First-principles data

Calculations on triclinic C₁₄H₂₀CuN₄O₁₂Zn [P1̄, #2] with r2SCAN+rVV10 yield a density-of-states mass of conduction electrons of 9.3 mₑ, a NC (300 K) of 7.1e+20 per cm³, a ΔE to next CB (same spin) of 0.00 eV, an E_CBM(opposite spin) − E_CBM of 0.00 eV, a DOS effective mass m*_DOS (holes) of 14 mₑ and an effective DOS Nv (T = 300 K) of 1.3e+21 per cm³.

Calculations on MnPtCr2O8 [Cmmm] with r2SCAN+U yield a real part of the relative permittivity at 633 nm of 6.4 and an imaginary part of the dielectric function at 633 nm of 2.1.

With r2SCAN+U, we obtain for monoclinic Na₂CeVO₄ [P2/m, #10] an E_hull of 108 meV/atom and a crystallographic density Dx of 4.88 g/cm³.

Calculations on rhombohedral Sc₂In₂YN₅ [R3̄m, #166] with hybrid DFT (HSE06) yield a calculated minimum direct band gap of 2.260 eV.

With r2SCAN+rVV10, we obtain for orthorhombic Fr₃MoS₄ [Pmmn, #59] a magnitude of the spin contribution to the molybdenum magnetic moment in the presence of SOC of 0.57 μB and a spin contribution to the total magnetic moment with SOC of 1.00 μB per formula unit.

With r2SCAN+D3(BJ), we obtain for monoclinic C₆H₆N₂OS₂ [P2₁, #4] (at 1 GPa) a lowest Γ-point phonon frequency excluding acoustic modes (imaginary reported as negative) of 59.08 1/cm.

With r2SCAN+rVV10, we obtain for amorphous Si88Zr12 oxynitride with 78% N (remark: a learned potential made the glass) a mass density ρm of 3.38 g/cm³.

With DFT (r2SCAN), we obtain for hexagonal WMoSe₃S [P6̄m2, #187] a powder SHG coefficient of 12.9 pm/V, a max. d_SHG (all polarizations parallel) of 18.7 pm/V and a Miller δ of 0.010 pm/V.

Calculations on rhombohedral RbRhTe₂ [R3m, #160] with DFT-PBEsol yield a lowest Γ-point phonon frequency excluding acoustic modes (imaginary reported as negative) of 63.99 1/cm.

Calculations on Ag3Sc3ZrS8 [R-3m] with DFT (r2SCAN) yield an electron band mass of 1.20 mₑ.

Calculations on the hydrogen-oxygen pair (Hᵢ–O_C) in 3C-SiC with hybrid DFT (HSE06) yield a metastable (+3/+2) thermodynamic transition level above the valence band edge of 1.53 eV and a metastable (+3/+2) thermodynamic transition level below the conduction band edge of 0.70 eV.

With DFT (r2SCAN), we obtain for tetragonal SrY₄In₅ [P4/mmm, #123] a bulk elastic modulus of 52 GPa.

With HSE06 + spin-orbit coupling, we obtain for electrons in Y2AgCuO4 [P-6m2] a (S²σ/τ)_max at T = 300 K of 3.6 ×10¹⁰ W/(m K² s), a (S²σ/τ)_max at T = 600 K of 8.2 ×10¹⁰ W/(m K² s) and a (S²σ/τ)_max at T = 900 K of 16 ×10¹⁰ W/(m K² s).

Calculations on a selenium self-interstitial (Seᵢ) in monoclinic YSbSe₃ [P2₁/m, #11] with r2SCAN+rVV10 with HSE06 band edges (remark: further charges may be stable) yield a zero-phonon transition energy for electron capture by the q = -1 defect of 1.03 eV, a structural relaxation energy after a defect of charge -1 captures an electron of 0.32 eV, a mean energy of the phonons coupled to electron capture by a center of charge -1 of 20 meV, a lower-bound estimate of the Huang–Rhys parameter S for electron trapping in charge state -1 of 16.1, a classical electron capture barrier ΔEb (initial charge -1) of 0.40 eV and a peak emission energy Eem for electron capture at charge -1 (if radiative) of 0.71 eV.

With M11, we obtain for orthorhombic-I HfO2 [Pbca] (+1.5% shear strain between [001] and [010]) a calculated minimum direct band gap of 11.98 eV. Experimentally, unstrained HfO2 (monoclinic, P21/c) has a smallest direct gap of 5.61 eV (powder, 300 K, diffuse reflectance).

With DFT (r2SCAN), we obtain for LaCr6S8 [R-3] a mean La Bader volume of 21.9 Å^3, a mean Cr Bader volume of 10.7 Å^3 and a mean S Bader volume of 24.0 Å^3.